First-principles data

When CoP3 skutterudite is calculated with BEEF-vdW, the V/N is 14.5 A^3/atom. As measured, CoP3 (Im-3) has a volume of 14.33 Å³/atom (diffraction).

When Ca2IrInC (calcium iridium indium carbide) (P4/mmm, tetragonal) is calculated with r²SCAN, the computed band gap is 0.00 eV.

When Ba2LaCu2NbO8 (Ima2) (temperature: 300) is calculated with r2SCAN+U (remark: without scattering by spins), the largest eigenvalue of κ_lat (r2SCAN+U, phonon BTE, T = 300 K) is 4.40 W m-1 K-1, the average lattice thermal conductivity of the isotopically pure crystal at room temperature (BTE, r2SCAN+U) is 3.69 W m-1 K-1, the κL along a at room temperature (BTE, r2SCAN+U) is 2.24 W m-1 K-1, the b-axis lattice thermal conductivity κl at room temperature from Boltzmann transport theory at the r²SCAN+U level is 4.40 W m-1 K-1 and the κL along c at room temperature (r2SCAN+U, phonon BTE) is 4.37 W m-1 K-1.

We ran r²SCAN on alpha-PbO2-type GeO2 (Pbcn) and found that its elastic stiffness C11 is 405 GPa, its elastic stiffness C12 is 173 GPa, its elastic stiffness C13 is 176 GPa, its elastic stiffness C22 is 441 GPa, its elastic stiffness C23 is 166 GPa and its elastic stiffness C33 is 494 GPa.